Calculated properties

1. Pt2Ni3B2 (space group C2/m), at 3 GPa: DFT-LDA density of states within about 0.2 eV of the Fermi level 0.478 states/eV per atom
2. Hg₂SSe (space group I4₁/amd), at 2 GPa: DFT (PBEsol) density of states within about 0.2 eV of the Fermi level 0.463 states/eV per atom
3. ZrW4Mo5 (space group P4/mmm), (110) surface, 8.9 Å film: vdW-DF3-opt2 density of states within about 0.2 eV of the Fermi level 0.798 states/eV per atom
4. TaBa₂O₄ (space group I4/mmm): DFT (PBEsol) density of states within about 0.2 eV of the Fermi level 0.302 states/eV per atom, shear modulus (Hill average) 55.39 GPa, Young's modulus (Hill average) 145.0 GPa, elastic constant C11 242.6 GPa, elastic constant C12 62.70 GPa, elastic constant C13 79.39 GPa
5. InNbTi₂ (space group Cmcm), (001) facet, 4.7 Å film: HSE06 hybrid DFT (remark: doubtful: the cells may differ in a second way, such as a distortion that only some of them made, so their differences needn't come from the stated change) density of states within about 0.2 eV of the Fermi level 0.778 states/eV per atom
6. Al₄NiPtRu₂ (space group P4mm): r2SCAN meta-GGA density of states within about 0.2 eV of the Fermi level 0.367 states/eV per atom, shear modulus (Hill average) 102.3 GPa, Young's modulus (Hill average) 262.7 GPa, elastic constant C11 300.4 GPa, elastic constant C12 162.0 GPa, elastic constant C13 134.1 GPa
7. NiCoFe₂B₄ (space group Amm2): MGGAC density of states within about 0.2 eV of the Fermi level 0.430 states/eV per atom, spin polarisation near the Fermi level -20.34 %, largest spin moment on one atom 1.556 μB
8. AlZn₂Pd₅ (space group I4/mmm): r2SCAN meta-GGA density of states within about 0.2 eV of the Fermi level 0.273 states/eV per atom
9. TiSi, (010) film, about 8 Å thick: DFT (PBEsol) density of states within about 0.2 eV of the Fermi level 0.848 states/eV per atom
10. Mo₄NbTi (space group F4̄3m): DFT-LDA density of states within about 0.2 eV of the Fermi level 0.882 states/eV per atom
11. PtMg₂SrSi (space group I4mm): r2SCAN meta-GGA density of states within about 0.2 eV of the Fermi level 0.364 states/eV per atom
12. Ca2Zn3 (space group P4/mbm), (100) surface, 14.1 Å film: r2SCAN meta-GGA (remark: doubtful) density of states within about 0.2 eV of the Fermi level 0.591 states/eV per atom
13. PdAs2O6 (space group P-31m), +1% biaxial strain in the (10-10) plane: AM05 density of states within about 0.2 eV of the Fermi level 0.448 states/eV per atom
14. cubic rhenium trioxide (space group Pm3̄m), +1% uniaxial strain along [111]: r2SCAN meta-GGA density of states within about 0.2 eV of the Fermi level 0.216 states/eV per atom, mean Fermi velocity 8.840 10⁵ m/s, Drude plasma energy (mean over directions) 5.843 eV, Drude plasma energy (in the basal plane) 5.816 eV, Drude plasma energy (along c) 5.897 eV, resistivity times mean free path, ρλ (mean over directions) 13.03 10⁻¹⁶ Ω m²; vs experiment: ReO3 (Pm-3m): plasma energy 5.5 eV (by Drude analysis of optical data, on a bulk sample)
15. HgIr₇ (space group Fm3̄m), -1% biaxial strain in the (111) plane: DFT (PBEsol) density of states within about 0.2 eV of the Fermi level 1.024 states/eV per atom, energy relative to the unstrained cell 6.399 meV/atom, mean in-plane stress, positive in tension -7.123 GPa
16. Si3C2Ge (space group Imm2): PBEsol+D3 density of states within about 0.2 eV of the Fermi level 0.133 states/eV per atom
17. Ga₄Sb₃As (space group P3m1): vdW-DF3-opt2 density of states within about 0.2 eV of the Fermi level 0.040 states/eV per atom
18. Pb₃Ca₅ (space group P6₃/mcm), (101̄1) facet, 13.0 Å film: r2SCAN meta-GGA density of states within about 0.2 eV of the Fermi level 0.416 states/eV per atom
19. Ag4Zn (space group Immm): r2SCAN meta-GGA density of states within about 0.2 eV of the Fermi level 0.279 states/eV per atom
20. vanadium aluminum carbide MAX phase (space group P6₃/mmc), -2.4% biaxial strain in the (11-20) plane, other dimensions held: vdW-DF2 density of states within about 0.2 eV of the Fermi level 0.585 states/eV per atom, energy relative to the unstrained cell 18.50 meV/atom, mean in-plane stress, positive in tension -10.30 GPa
21. CuAgNiCo (space group Pmm2), -0.5% uniaxial strain along [001]: HSE06 hybrid DFT density of states within about 0.2 eV of the Fermi level 0.307 states/eV per atom, spin polarisation near the Fermi level -34.20 %, largest spin moment on one atom 2.186 μB
22. Co4PtNiAl2 (space group Cmmm): PBEsol+SOC density of states within about 0.2 eV of the Fermi level 1.099 states/eV per atom, largest spin moment on one atom 1.230 μB, largest orbital moment on one atom, in size 0.061 μB
23. VNaCs₂I₆ (space group P3̄m1), +4.5% shear strain between [1-100] and [0001]: r2SCAN meta-GGA (remark: doubtful: the run may have ended in a false, metastable or unconverged electronic or spin state) density of states within about 0.2 eV of the Fermi level 0.546 states/eV per atom, spin polarisation near the Fermi level 99.96 %
24. RhNiTe (space group F4̄3m): PBEsol+SOC density of states within about 0.2 eV of the Fermi level 1.051 states/eV per atom
25. NiRh₃ (space group Pm3̄m): v2-sregTM density of states within about 0.2 eV of the Fermi level 1.100 states/eV per atom, spin polarisation near the Fermi level -18.50 %, largest spin moment on one atom 0.891 μB
26. InCu₂Y₂ (space group P4/mbm): r2SCAN meta-GGA density of states within about 0.2 eV of the Fermi level 0.746 states/eV per atom
27. B20 AlPt (space group P2₁3), +2.25% shear strain between [110] and [001]: r2SCAN+SOC density of states within about 0.2 eV of the Fermi level 0.191 states/eV per atom, energy relative to the unstrained cell 1.858 meV/atom, shear stress 1.819 GPa
28. Pd₆AlTe (space group P4/mmm): DFT (PBEsol) density of states within about 0.2 eV of the Fermi level 0.583 states/eV per atom, shear modulus (Hill average) 52.99 GPa, Young's modulus (Hill average) 144.4 GPa, elastic constant C11 228.8 GPa, elastic constant C12 148.4 GPa, elastic constant C13 150.5 GPa
29. AlTi₃C (space group Pm3̄m), +1.5% uniaxial strain along [110]: r2SCAN-L density of states within about 0.2 eV of the Fermi level 0.617 states/eV per atom, energy relative to the unstrained cell 2.218 meV/atom, uniaxial stress, positive in tension 3.475 GPa
30. aluminum (space group P6/mmm): HSE06 hybrid DFT density of states within about 0.2 eV of the Fermi level 0.406 states/eV per atom, mean Fermi velocity 14.45 10⁵ m/s
31. Nb₄TiC₄ (space group I4/m), -1% uniaxial strain along [110]: HSE03 density of states within about 0.2 eV of the Fermi level 0.372 states/eV per atom
32. Ga₃InLa₄ (space group R3̄m), (112̄0) facet, 13.3 Å film: r2SCAN meta-GGA (remark: doubtful: the cell's symmetry or starting geometry may have kept it from a lower structure) density of states within about 0.2 eV of the Fermi level 0.725 states/eV per atom